At the PET-MAD-S 1.6 (machine-learned potential) level, Ga3AlP4 (No. 160) (ε_[0001] = -0.8%, uniaxial) shows a mean atomic volume of 20.2 Å^3/atom. According to B3LYP, pyrite-type NiS2 (No. 205) has a mean atomic volume of 16.7 Å^3/atom. In experiments on it, the volume is 15.24 Å³/atom (135 K, diffraction). At the r2SCAN+rVV10 level, a randomly mixed alloy of Ag0.625Cu0.375AlTe2 (No. 122) shows a mean atomic volume of 29.0 Å^3/atom. According to DFT (r2SCAN), MgPd2Zn3 (No. 15) has a mean atomic volume of 14.6 Å^3/atom. At the r2SCAN+D3(BJ)-ATM level, orthorhombic perovskite BaTiO3 shows a mean atomic volume of 12.9 Å^3/atom. In experiments on it, the volume is 12.87 Å³/atom (diffraction). At the r2SCAN+U+rVV10 level, MgMn2I6 (No. 162) shows a mean atomic volume of 34.0 Å^3/atom. At the DFT (PBEsol) level, Y3Ni (No. 62) shows a mean atomic volume of 25.1 Å^3/atom. At the SCAN level, antifluorite Rb2O (No. 225) (pressure: 1 GPa) shows a mean atomic volume of 24.6 Å^3/atom. Measurements on Rb2O (Fm-3m) at ambient pressure find a volume of 25.52 Å³/atom (diffraction). At the r2SCAN+rVV10 level, Sc3Sb2Se (No. 164) shows a mean atomic volume of 23.4 Å^3/atom. According to DFT (r2SCAN), MgP2 (No. 33) has a mean atomic volume of 23.1 Å^3/atom. At the DFT (r2SCAN) level, Rb2KIF6 (No. 2) shows a mean atomic volume of 20.3 Å^3/atom. According to DFT (r2SCAN), MgPt2Si (Cmcm) has a mean atomic volume of 15.4 Å^3/atom.